Simulation summary

## Al₂IrOs in Fm-3m
PBEsol results
volumetric mass density: 13.58 g cm⁻³
electronic density of states at the Fermi level N(E_F): 0.45 per eV per atom

## MnF3 in P21/c
r²SCAN+U results
volumetric mass density: 3.66 g cm⁻³
decomposition energy (negative if stable): -91 meV atom⁻¹
lab value: MnF3 (triclinic, distorted rhombohedral, P-1): density = 3.66 g/cm³ (powder, X-ray diffraction)

## NiErC₂ in Amm2
r2SCAN results
volumetric mass density: 8.85 g cm⁻³
decomposition energy (negative if stable): -70 meV atom⁻¹
electronic density of states at the Fermi level N(E_F): 0.24 per eV per atom

## gamma-ZrH
r2SCAN results
volumetric mass density: 5.84 g cm⁻³
decomposition energy (negative if stable): -13 meV atom⁻¹
electronic density of states at the Fermi level N(E_F): 0.44 per eV per atom

## KCsSe₃ in Cmc2₁
r²SCAN+rVV10 results
volumetric mass density: 3.98 g cm⁻³
atomisation energy per atom: 2.91 eV/atom

## scheelite-type KIO₄
r²SCAN+rVV10 results
volumetric mass density: 3.84 g cm⁻³
decomposition energy (negative if stable): 79 meV atom⁻¹
atomisation energy per atom: 3.10 eV/atom
lab value: density = 3.618 g/cm³ (tetragonal, H0_4)

## Ta₂EuKO₆ in Fm-3m
r2SCAN results
volumetric mass density: 8.38 g cm⁻³
atomisation energy per atom: 6.65 eV/atom
electronic density of states at the Fermi level N(E_F): 0.20 per eV per atom

## PaRb₂F₆ in P-31m
r2SCAN results
volumetric mass density: 4.28 g cm⁻³
decomposition energy (negative if stable): 50 meV atom⁻¹
atomisation energy per atom: 5.11 eV/atom

## CrSCl in I41md
r²SCAN+rVV10 results
volumetric mass density: 3.38 g cm⁻³
decomposition energy (negative if stable): 20 meV atom⁻¹
atomisation energy per atom: 3.99 eV/atom

## ThCoSb in Pnma, no spin
r2SCAN results
volumetric mass density: 10.03 g cm⁻³
atomisation energy per atom: 5.03 eV/atom

## IrZr₂ in I4/mcm
r²SCAN+rVV10 results
volumetric mass density: 10.29 g cm⁻³
decomposition energy (negative if stable): 29 meV atom⁻¹
atomisation energy per atom: 7.23 eV/atom
electronic density of states at the Fermi level N(E_F): 1.01 per eV per atom

## SrSi6 in Cmcm
r2SCAN results
volumetric mass density: 3.15 g cm⁻³
decomposition energy (negative if stable): 105 meV atom⁻¹
atomisation energy per atom: 4.33 eV/atom
electronic density of states at the Fermi level N(E_F): 0.26 per eV per atom

## GaBe₃Ta₂ in P6₃/mmc
r2SCAN results
volumetric mass density: 10.31 g cm⁻³
atomisation energy per atom: 5.35 eV/atom
electronic density of states at the Fermi level N(E_F): 0.39 per eV per atom

## BaIn2Te in Cmcm
r²SCAN+rVV10 results
volumetric mass density: 5.69 g cm⁻³
decomposition energy (negative if stable): 189 meV atom⁻¹
atomisation energy per atom: 3.37 eV/atom
electronic density of states at the Fermi level N(E_F): 0.31 per eV per atom

## cubic perovskite CsHgF3 in Pm-3m
PBEsol results
volumetric mass density: 6.754 g cm⁻³
mean NN distance: 2.479 Å
lattice parameter a: 4.579 Å
mean bond length between the Hg site and its 6 nearest neighbours: 2.290 Å
lab value: a = 4.57 Å

## KGeBr3 in R3c
r²SCAN+rVV10 results
volumetric mass density: 3.45 g cm⁻³
atomisation energy per atom: 3.02 eV/atom

## In₂NiSr₆ in Immm
r2SCAN results
volumetric mass density: 3.93 g cm⁻³
atomisation energy per atom: 2.46 eV/atom

## Nb₃Si in I-4
PBE results
volumetric mass density: 7.43 g cm⁻³
decomposition energy (negative if stable): 46 meV atom⁻¹
atomisation energy per atom: 6.79 eV/atom
electronic density of states at the Fermi level N(E_F): 0.76 per eV per atom
lab value: Nb3Si (Ti3P type, P42/n): density = 7.52 g/cm³ (from lattice parameters)

## PdGeS₃ in Cmmm
r2SCAN results
volumetric mass density: 4.20 g cm⁻³
decomposition energy (negative if stable): 35 meV atom⁻¹
atomisation energy per atom: 3.77 eV/atom
lab value: PdGeS3 (monoclinic): density = 4.298 g/cm³ (X-ray density)

## Fe₂RbCsO₄ in P2₁
r²SCAN+U results
volumetric mass density: 4.60 g cm⁻³
decomposition energy (negative if stable): -2 meV atom⁻¹

## La₄Sb₃ in I4/mmm
PBEsol results
volumetric mass density: 6.64 g cm⁻³
electronic density of states at the Fermi level N(E_F): 0.72 per eV per atom

## Zn₄Pt₂Ir₃Mg in P4/mmm
r2SCAN results
volumetric mass density: 14.89 g cm⁻³
atomisation energy per atom: 4.45 eV/atom
electronic density of states at the Fermi level N(E_F): 0.29 per eV per atom

## Ir₇La₂ in R-3m
r2SCAN results
volumetric mass density: 16.39 g cm⁻³
decomposition energy (negative if stable): 20 meV atom⁻¹
atomisation energy per atom: 6.92 eV/atom
electronic density of states at the Fermi level N(E_F): 0.88 per eV per atom

## ThBiO₂F₃ in P2₁/m
r2SCAN results
volumetric mass density: 7.82 g cm⁻³
decomposition energy (negative if stable): 49 meV atom⁻¹
atomisation energy per atom: 5.63 eV/atom

## LaReO₈S in I-4m2
r2SCAN results
volumetric mass density: 4.35 g cm⁻³
decomposition energy (negative if stable): -4 meV atom⁻¹
atomisation energy per atom: 5.60 eV/atom

## BiTe2O5Br in P4/mmm
r²SCAN+rVV10 results
volumetric mass density: 7.65 g cm⁻³
decomposition energy (negative if stable): 132 meV atom⁻¹
atomisation energy per atom: 3.63 eV/atom

## MgNd₂Ge₂ in P4/mbm
PBE results
volumetric mass density: 6.17 g cm⁻³
decomposition energy (negative if stable): -28 meV atom⁻¹
electronic density of states at the Fermi level N(E_F): 0.40 per eV per atom

## Al₄Ga₅Pd₂Th₃ in Immm
r2SCAN results
volumetric mass density: 8.30 g cm⁻³
decomposition energy (negative if stable): 84 meV atom⁻¹
atomisation energy per atom: 4.56 eV/atom
electronic density of states at the Fermi level N(E_F): 0.30 per eV per atom

## PbGa₂Pt₂ in P6₃/mmc
r2SCAN results
volumetric mass density: 12.61 g cm⁻³
atomisation energy per atom: 4.49 eV/atom
electronic density of states at the Fermi level N(E_F): 0.32 per eV per atom

## K2FeGaO4 in P1
r²SCAN+rVV10 results
volumetric mass density: 3.67 g cm⁻³
decomposition energy (negative if stable): 11 meV atom⁻¹
atomisation energy per atom: 4.60 eV/atom

## Ag₂LuSi₂ in I4/mmm
r2SCAN results
volumetric mass density: 8.30 g cm⁻³
decomposition energy (negative if stable): 40 meV atom⁻¹
atomisation energy per atom: 4.20 eV/atom
electronic density of states at the Fermi level N(E_F): 0.18 per eV per atom

## BaC₆ in P6/mmm
PBEsol results
volumetric mass density: 4.10 g cm⁻³
electronic density of states at the Fermi level N(E_F): 0.24 per eV per atom